{"compound": "YNiHgGe2", "space_group": "No. 119", "system": "(001) in-plane biaxial strain of +0.75%", "method": "HSE06", "minimum optical phonon frequency ω_min at the Γ point (imaginary modes negative) [cm^-1]": 25.80}
{"compound": "hexagonal MnSb (10-10)/cubic YMg (100) interface", "method": "r2SCAN+rVV10", "ideal work of separation (W_sep) [J m-2]": 2.30, "smallest cross-interface atomic separation [angstrom]": 2.88, "CPD [eV]": 1.65}
{"compound": "C6H4S4", "space_group": "No. 14", "system": "under 4.5 GPa", "method": "HSE06+D3(BJ)", "mean atomic volume [Å3/atom]": 11.1, "measured": "C6H4S4 (P21/c) at ambient pressure: volume = 13.96 Å³/atom (150 K, diffraction)"}
{"compound": "Ba2PdGa10 (001) surface", "space_group": "No. 139", "system": "top layer a half-occupied layer of Ba, then Ga", "method": "r²SCAN", "surface energy averaged over both terminations [J m-2]": 0.98, "mean direction-averaged surface stress (tensile positive) [N/m]": 0.9}
{"compound": "LaAl2B2", "space_group": "No. 164", "method": "vdW-DF-cx", "DOS near E_F (about ±0.2 eV) [states/eV per atom]": 0.485}
{"compound": "Ba2TeSe", "space_group": "No. 166", "system": "hole carriers", "method": "HSE06 with spin–orbit coupling", "maximum power factor divided by relaxation time at 300 K [×10¹⁰ W/(m K² s)]": 5.5, "maximum power factor divided by relaxation time at 600 K [×10¹⁰ W/(m K² s)]": 20, "maximum power factor divided by relaxation time at 900 K [×10¹⁰ W/(m K² s)]": 36}
{"compound": "CaReO3", "space_group": "No. 44", "method": "r²SCAN", "mean atomic volume [Å3/atom]": 15.7}
{"compound": "HfO2 (010) [Pbca] on a tetragonal BiOF (001) substrate", "method": "r2SCAN+rVV10 with HSE06 band edges", "VBO (HfO2 − BiOF) [eV]": -0.61}
{"compound": "Rb2LiCoH6", "space_group": "P-3m1", "method": "r²SCAN", "average Bader charge of Rb [e]": 0.81, "average Bader charge of Li [e]": 0.87, "average Bader charge of Co [e]": 0.42, "average Bader charge of H [e]": -0.48}
{"compound": "ceria (cerium dioxide)", "space_group": "No. 225", "method": "rev-vdW-DF2", "E_form [eV atom⁻¹]": -3.60, "measured": "formation enthalpy = -1090 kJ/mol (cubic)"}
{"compound": "C2H6N4O4PRb", "space_group": "No. 43", "method": "r²SCAN", "powder SHG coefficient [pm/V]": 0.82, "largest nonlinear optical coefficient d with fundamental and second harmonic polarised in the same direction [pm/V]": 1.23, "Miller's rule coefficient Δ [pm/V]": 0.220}
{"compound": "Mg5Rh6Sn", "space_group": "No. 65", "method": "r²SCAN", "L* value": 79, "a* coordinate in CIELAB color space": 1, "colour coordinate b*": 3, "chroma (C*_ab)": 3}
{"compound": "K3BiPu3Se8", "space_group": "R-3m", "method": "r2SCAN+rVV10", "average Bader charge of K [e]": 0.81, "average Bader charge of Bi [e]": 1.14, "average Bader charge of Pu [e]": 1.78, "average Bader charge of Se [e]": -1.11}
{"compound": "wurtzite AlN", "space_group": "P63mc", "system": "Pt on Al's site", "method": "HSE06", "photoluminescence linewidth at 300 K for recombination of a valence-band hole with the defect in charge state -1 [eV]": 0.53}
{"compound": "PtSSe", "space_group": "No. 12", "system": "freestanding sheet, 2L", "method": "r2SCAN+D3(BJ)", "energy of cleavage [J m-2]": 0.45}
{"compound": "Hf3InB", "space_group": "No. 221", "method": "r²SCAN", "real part ε_1 of the complex permittivity for 633 nm light": 16, "ε″(633 nm)": 18}